Simulation summary

Crystal	Space group	Method	Result	measured
rocksalt AgCl	-	vdW-DF2	G (polycrystalline average) 7.96 GPa; isotropic modulus of elasticity E 22.3 GPa; isotropic Poisson's ratio 0.402; c11 50.9 GPa; c12 31.6 GPa; c13 31.6 GPa	shear modulus = 7.1 GPa, Young's modulus = 20 GPa, Poisson's ratio = 0.41 (cerargyrite), C11 = 59.2 GPa (rock-salt, single crystal, 300 K), C12 = 36.2 GPa (NaCl type, single crystal, 298 K)
YBCO (Ba2YCu3O7)	-	rVV10	G (polycrystalline average) 55.5 GPa; isotropic modulus of elasticity E 144 GPa; isotropic Poisson's ratio 0.297; c11 211 GPa; c12 120 GPa; c13 66.6 GPa	shear modulus = 63.1 GPa (corrected for porosity, extrapolated to 0 K, by ultrasonic pulse-echo measurement, on a polycrystal), Young's modulus = 189 GPa (orthorhombic, 300 K, TSMG-textured, AFM force spectroscopy), Poisson's ratio = 0.26
inverse spinel NiFe2O4	Imma	r²SCAN+rVV10	G (polycrystalline average) 72.1 GPa; isotropic modulus of elasticity E 194 GPa; isotropic Poisson's ratio 0.341	NiFe2O4 (Fd-3m): shear modulus = 73.4 GPa (polycrystal, 298 K), Young's modulus = 180 GPa, Poisson's ratio = 0.327 (polycrystal, 298 K)